[r²SCAN+rVV10] C10H10AuClN2S2 in C2/c: EFG V_zz (N) = 2.68 ×10²¹ V/m², electric field gradient asymmetry η at the nitrogen nucleus = 0.43, magnitude of C_Q(N) = 1.32 MHz, highest ν_NQR(N) = 1.14 MHz, EFG V_zz (S) = 17.0 ×10²¹ V/m², electric field gradient asymmetry η at the sulfur nucleus = 0.28
[r²SCAN+rVV10] MnPS3 in R-3, no. 148: conduction-band effective mass = 1.30 mₑ
[DFT (r2SCAN)] Au2Pd9V in P4/mmm, no. 123: calculated bandgap = 0.00 eV
[r²SCAN+U] F6FeNb in P-1, no. 2: volume per atom = 14.3 A^3/atom; vs measured: volume = 14.52 Å³/atom (diffraction)
[hybrid DFT (HSE06)] double perovskite NiO6ReSr2: calculated minimum direct band gap = 0.84 eV
[DFT (r2SCAN)] AgCo2In4Ti4 in P2/m, no. 10: volume per atom = 17.6 A^3/atom
[DFT (r2SCAN)] Ti4NiGaN2 in P-6m2, -1% uniaxial strain along [1-100]: lattice parameter along the a axis = 2.953 angstrom, cell length c = 12.97 angstrom, mass per unit volume = 5.857 g cm⁻³, mean nearest-neighbour (NN) spacing = 2.219 angstrom, shortest Ga–X distance (X in the first shell) = 2.764 angstrom, maximum first-shell Ga–neighbour separation r_max = 2.983 angstrom
[r²SCAN+rVV10] Hf2Si (101) (I4/mcm)/NbAs (001) (I41md) interface: shortest interatomic distance across the interface = 2.48 angstrom
[DFT (r2SCAN)] Ba2O7V2 in P-1, no. 2: effective mass of electrons at an angle of 34° to the crystallographic b axis = 5.9 mₑ, effective electron mass at 34° to the a direction = 21 mₑ
[DFT (r2SCAN)] BaMgScSn2 in I-4m2, no. 119: density of states at the Fermi level = 0.68 per eV per atom
[r²SCAN+rVV10] BaS6SbTa in P312, no. 149: EFG V_zz (S) = 10.3 ×10²¹ V/m², electric field gradient asymmetry η at the sulfur nucleus = 0.32, magnitude of C_Q(S) = 17.3 MHz, highest ν_NQR(S) = 8.78 MHz
[r²SCAN with HSE06's shift] amorphous Hf81Y12Ti7 oxide (remark: a learned potential made the glass): calculated Tauc band gap = 4.582 eV, RI at 633 nm = 2.096